{"formula": "HgCd2", "sg": "No. 42", "xc": "r2SCAN+rVV10", "volume per atom [Å^3/atom]": 22.2}
{"formula": "ordered Mg0.5Zn0.5Se", "sg": "No. 160", "xc": "PET-OMAD-S (machine-learned potential)", "volume per atom [Å^3/atom]": 24.2}
{"formula": "BaMo3S3", "sg": "No. 176", "xc": "DFT (r2SCAN)", "volume per atom [Å^3/atom]": 20.7}
{"formula": "CaF2", "sg": "Fm-3m", "case": "at 4 GPa", "xc": "DFT (PBEsol)", "volume per atom [Å^3/atom]": 12.8, "experimental value": "CaF2 (Fm-3m) at ambient pressure: volume 13.59 Å³/atom (298 K, diffraction)"}
{"formula": "LiCoSb", "sg": "No. 216", "case": "without spin polarization", "xc": "DFT (r2SCAN)", "volume per atom [Å^3/atom]": 16.6}
{"formula": "BaTi2O5", "sg": "Cmmm", "xc": "DFT (r2SCAN)", "volume per atom [Å^3/atom]": 12.0, "experimental value": "BaTi2O5 (C2): volume 12.70 Å³/atom (293 K, diffraction)"}
{"formula": "HfCo2Si2", "sg": "No. 139", "xc": "PET-OMAD-S (machine-learned potential)", "volume per atom [Å^3/atom]": 13.0}
{"formula": "LuReO2N2", "sg": "No. 63", "xc": "DFT (PBE)", "volume per atom [Å^3/atom]": 15.8}
{"formula": "InGaP2", "sg": "P3m1", "case": "+3.6% uniaxial strain along [0001]", "xc": "LAK", "volume per atom [Å^3/atom]": 24.4}
{"formula": "MgCu2-type ScAl2", "xc": "DFT (r2SCAN)", "volume per atom [Å^3/atom]": 17.9}
{"formula": "hexagonal graphite (C)", "xc": "GFN1-xTB (tight binding)", "volume per atom [Å^3/atom]": 8.5, "experimental value": "volume 8.82 Å³/atom (diffraction)"}
{"formula": "rock-salt LaS", "sg": "No. 225", "xc": "DFT (r2SCAN)", "volume per atom [Å^3/atom]": 25.5, "experimental value": "volume 24.24 Å³/atom (diffraction)"}
{"formula": "Cs2PtIrO4", "sg": "No. 38", "xc": "DFT (r2SCAN)", "volume per atom [Å^3/atom]": 24.9}
{"formula": "Mg3S2", "sg": "No. 155", "xc": "DFT (PBE)", "volume per atom [Å^3/atom]": 21.2}
{"formula": "IrXeF7", "sg": "No. 1", "xc": "r2SCAN+D4", "volume per atom [Å^3/atom]": 17.1}
{"formula": "CaRu2P2", "sg": "I4/mmm", "xc": "DFT (PBEsol)", "volume per atom [Å^3/atom]": 15.6}